{"formula": "Sn2PtRuTa2", "sg": "I-42d, No. 122", "case": "In substituting for Sn, optimal growth conditions for forming the defect", "xc": "r²SCAN with HSE06 band edges", "defect formation enthalpy with the Fermi energy at midgap [eV]": 0.67}
{"formula": "Sn2HfS4", "sg": "Pbam, No. 55", "xc": "r²SCAN+rVV10", "magnetic moment per atom [Bohr magnetons per atom]": 0.0}
{"formula": "CrNdOSe2", "sg": "C2/m, No. 12", "case": "T/K = 600", "xc": "r²SCAN", "a-axis lattice thermal conductivity [W/(m·K)]": 2.8, "b-direction phonon thermal conductivity k_ph [W/(m·K)]": 4.2, "LTC along the c-axis [W/(m·K)]": 2.5}
{"formula": "TiCuInCl6", "sg": "P312, No. 149", "xc": "r²SCAN0", "computed electronic band gap [eV]": 2.2}
{"formula": "Cs2Hg3Ge2S8", "sg": "P-1", "xc": "r²SCAN+rVV10", "√⟨u²⟩ per Cartesian component for Cs at 0 K [Å]": 0.053, "√⟨u²⟩ per Cartesian component for Hg at 0 K [Å]": 0.045, "√⟨u²⟩ per Cartesian component for Ge at 0 K [Å]": 0.045, "√⟨u²⟩ per Cartesian component for S at 0 K [Å]": 0.059}
{"formula": "La4N2Se3", "sg": "C2/c, No. 15", "case": "F substituting for Se, Wyck. 4e, frac. coords [0, 0.4, 0.25]", "xc": "r²SCAN+rVV10 with HSE06 band edges", "remark": "further charges may be stable", "(0/+1) charge transition level above the VBM [eV]": 2.35, "(0/+1) charge transition level below the CBM [eV]": 0.04}
{"formula": "CrFe5Pt", "sg": "R3m", "case": "on the lattice of CrFe5Ni", "xc": "SOGGA11", "average DOS within approximately ±0.2 eV of the Fermi level [states/eV per atom]": 1.425, "electron spin polarization in an energy window around E_F [%]": 1.85, "maximum local spin moment [μB]": 0.706}
{"formula": "inverse Heusler NiFe2Si", "xc": "GGA-PBEsol", "300 K current-weighted mean free path of conduction electrons [nm]": 11, "current polarization (j_maj − j_min)/(j_maj + j_min) [%]": 84}
{"formula": "CaCu2O3", "sg": "Pmmn", "xc": "r²SCAN", "remark": "doubtful", "lattice constant b [Å]": 10.21, "expt.": "b = 4.077, c = 3.46 Å (orthorhombic buckled two-leg ladder, 10 K, neutron powder diffraction, on the paper's own axes)"}
{"formula": "V2NbRbO8", "sg": "Pnma, No. 62", "xc": "r²SCAN", "b-axis hole effective mass [m0]": 9.4, "hole eff. mass (a direction) [m0]": 10, "c-axis hole mass m_h,c [m0]": 15}
{"formula": "BaCaAg2Sb2", "sg": "P-3m1", "xc": "r²SCAN+rVV10", "principal EFG component V_zz at the Ba site [×10²¹ V/m²]": -0.33, "electric field gradient asymmetry η at the barium nucleus": 0.00, "absolute value of eQV_zz/h at the barium nucleus [MHz]": 1.90, "max. NQR freq. (Ba) [MHz]": 0.950, "principal EFG component V_zz at the Ca site [×10²¹ V/m²]": 0.32, "electric field gradient asymmetry η at the calcium nucleus": 0.00}
{"formula": "Sm2TlLiS4", "sg": "Cmcm, No. 63", "xc": "HSE", "remark": "4f levels left out", "computed minimum vertical gap between the valence and conduction bands [eV]": 2.44, "computed E_g (with SOC) [eV]": 2.17, "computed spin-orbit-corrected direct band-gap energy [eV]": 2.43}
{"formula": "B8 AlAs", "case": "+2% uniaxial deformation along [0001], cell otherwise fixed", "xc": "GGA-PBEsol", "remark": "without LO-TO splitting", "highest-frequency Γ mode without LO–TO splitting [cm^-1]": 350, "expt.": "unstrained AlAs (zinc blende, F-43m): highest zone-centre phonon = 363 cm⁻¹ (Raman)"}
{"formula": "Zr4Ru3Cu", "sg": "Pmmm", "xc": "r²SCAN", "CIE 1976 lightness": 77, "a* coordinate in CIELAB color space": 5, "CIELAB b*": 6, "CIELAB chroma C*": 7}
{"formula": "PtNi2Ti", "sg": "Cmcm, No. 63", "xc": "r²SCAN", "resistivity × MFP, worst axis [×10⁻¹⁶ Ω m²]": 74.9}
{"formula": "Al2Pt7Sr3", "sg": "R-3m, No. 166", "xc": "r²SCAN", "orbital-resolved DOS at E_F for Sr 4d (eV⁻¹ per Sr atom)": 0.28, "orbital-resolved DOS at E_F for Pt 5d (eV⁻¹ per Pt atom)": 0.28, "orbital-resolved DOS at E_F for Al 3p (eV⁻¹ per Al atom)": 0.39}
{"formula": "ZnUSbO6", "sg": "P-31c", "case": "121Sb Mössbauer spectrum", "xc": "r²SCAN", "δ(Sb) relative to InSb [mm/s]": 8.15, "eQV_zz(Sb) [mm/s]": -0.63, "principal EFG component V_zz at the Sb site [×10²¹ V/m²]": 1.44, "electric field gradient asymmetry η at the antimony nucleus": 0.00}
{"formula": "AlGaF6", "sg": "R-3, No. 148", "case": "Si substituting for Ga", "xc": "r²SCAN with HSE06 band edges", "remark": "further charges may be stable", "N_unpaired (q = +1)": 0.00, "N_unpaired (q = 0)": 1}
{"formula": "Sc5SeS4", "sg": "R-3m, No. 166", "xc": "r²SCAN", "bulk modulus B [GPa]": 102}
{"formula": "ZnCdTeSe", "sg": "P3m1, No. 156", "xc": "r²SCAN+rVV10", "principal EFG component V_zz at the Te site [×10²¹ V/m²]": 16.0, "electric field gradient asymmetry η at the tellurium nucleus": 0.00, "principal EFG component V_zz at the Se site [×10²¹ V/m²]": -4.49, "electric field gradient asymmetry η at the selenium nucleus": 0.00}
{"formula": "Rh (111)–LaInO3 (001) (orthorhombic perovskite structure) interface", "xc": "r²SCAN+rVV10", "remark": "this method failed a lab check: a work of adhesion's change between two substrates", "work of separation (WoS) [J m-2]": 1.94, "work of adhesion W_ad (at most 2γ_metal) [J m-2]": 1.94, "wetting angle [°]": 106}
{"formula": "melanothallite (Cu2OCl2)", "xc": "r²SCAN", "mass-specific isochoric heat capacity at 298 K [J/g·K]": 0.509}
{"formula": "Co2KAs2", "sg": "I4/mmm, No. 139", "xc": "r²SCAN", "computed electronic band gap [eV]": 0.0, "expt.": "band gap = 0 eV (a metal, no gap)"}
{"formula": "Ga4InP5", "sg": "R3m, No. 160", "case": "uniaxial [0001] strain of +2%", "xc": "r²SCAN", "min. optical phonon freq. at Γ (imag. as negative) [cm^-1]": 50.58, "⟨ε_∞⟩": 9.634, "zero-frequency electronic refractive index (directional average)": 3.104}